## cubic ZnS
PBEsol results
cell volume per atom: 19.2 Å^3/atom
measured: volume = 19.09 Å³/atom (diffraction)

## Ba₃Mo₂O₅N₂ (I4/mmm, No. 139)
r2SCAN results
calculated density: 6.47 g cm⁻³
energy above the lowest-energy combination of other phases: 56 meV atom⁻¹
cohesion energy: 5.60 eV/atom

## FeNiRh₃Sn (I4/mmm, No. 139)
r2SCAN results
modulus of elasticity in shear: 40 GPa
modulus of elasticity: 113 GPa

## wurtzite GaN (P63mc), +3.6% biaxial strain in the (11-20) plane, other dimensions held
r2SCAN results
computed E_gap: 1.64 eV
measured: unstrained GaN (P63mc): band gap = 3.39 eV (bulk)

## Cs₂NaBiCl₆ (Fm3̄m, No. 225)
PET-OMat-S+D3(BJ) (machine-learned potential) results
cell volume per atom: 32.1 Å^3/atom
measured: volume = 31.87 Å³/atom (298 K, diffraction)

## Co3TeO6 (C2/c)
r2SCAN+U results
E_form: -1.30 eV/atom

## Fe₅CoP₃ (Amm2, No. 38)
r2SCAN results
E_form: -0.32 eV/atom

## La2MgSnO6 (R-3)
r2SCAN results
E_form: -3.06 eV/atom